C6H4O2NCl [No. 2]
functional: r2SCAN+rVV10
calculated band gap: 3.6 eV

Na2AgPaS4 [No. 10]
functional: HSE
calculated band gap: 1.7 eV

Zn2Ga6Sn [No. 12]
functional: r²SCAN
calculated band gap: 0.0 eV

Sr2MgMoO6 [No. 87]
functional: GW (G0W0@r2SCAN)
calculated band gap: 4.0 eV
experiment: band gap 2.7 eV (powder, diffuse reflectance)

Sr3Cu3(PO4)4 [No. 14]
functional: HSE
calculated band gap: 3.8 eV

Zr3S2Se4 [P3m1], on the lattice of Ti3S2Se4
functional: sX-LDA
calculated band gap: 0.0 eV

SrS3 [No. 113]
functional: HSE
calculated band gap: 2.6 eV

Rb4ZnF6 [R-3c]
functional: r²SCAN
calculated band gap: 5.4 eV

NiCuAg2 [No. 12]
functional: GGA-PBEsol
calculated band gap: 0.0 eV

TaAg2Cu3 [No. 99]
functional: HSEsol+SOC
calculated band gap: 0.0 eV

Sc3GaN4 [No. 139], under an applied pressure of 7.5 GPa
functional: HSE
calculated band gap: 1.6 eV

Au [No. 225]
functional: HISS+SOC
calculated band gap: 0.0 eV
experiment: band gap 0 eV (a metal, no gap)

AcSb [Fm-3m]
functional: HSE
remark: without spin-orbit coupling
calculated band gap: 0.1 eV

LiDyS2 [No. 166]
functional: HSE
remark: 4f levels left out
calculated band gap: 2.8 eV

Ba2Bi2O5 [No. 123]
functional: HSE
calculated band gap: 0.0 eV

Zr2Fe21B6 [Fm-3m]
functional: r²SCAN
calculated band gap: 0.0 eV

LaGaTeSe [No. 6], superlattice, 2/2 stacking
functional: TPSS
calculated band gap: 1.5 eV

LaNiAgSi2 [No. 129], (100) surface, t_film = 8.3 Å
functional: HISS
calculated band gap: 0.0 eV

HgZn3S4 [No. 156], +2% equibiaxial strain in (0001)
functional: GW (G0W0@r2SCAN)
calculated band gap: 1.9 eV

Sr3GeBr2 [Immm]
functional: HSE
calculated band gap: 0.5 eV

TeS2 [No. 166], -1% equibiaxial strain in (0001)
functional: DD-PBE0
calculated band gap: 0.8 eV

Ti2TaNbN4 [No. 139]
functional: DFT-LDA
calculated band gap: 0.0 eV

CaBiS2Br [No. 12]
functional: PBEsol+D3(BJ)
calculated band gap: 1.9 eV

CsGeClF2 [No. 11]
functional: HSE
calculated band gap: 4.5 eV

AgGaGe2P4 [No. 82]
functional: HSE
calculated band gap: 1.2 eV

Sn2SeI2 [No. 166]
functional: HSE
calculated band gap: 1.1 eV

La2NiPtO6 [C2/m]
functional: HSE
calculated band gap: 3.5 eV

La3TaS7 [Cmcm], +2% biaxial strain in the (001) plane
functional: GGA-PBEsol
calculated band gap: 0.9 eV

LiSb3O4Br2 [No. 38], ε_biax = +2% in the (100) plane, all other strains zero
functional: DD-RSH-CAM
calculated band gap: 3.0 eV

C4H6N4O3Se2 [P-1], at 3 GPa
functional: r2SCAN+rVV10
calculated band gap: 3.1 eV

Au4GeO4 [No. 86]
functional: HSE
calculated band gap: 1.3 eV

BaCaAuO2Cl [No. 10]
functional: AM05
calculated band gap: 2.3 eV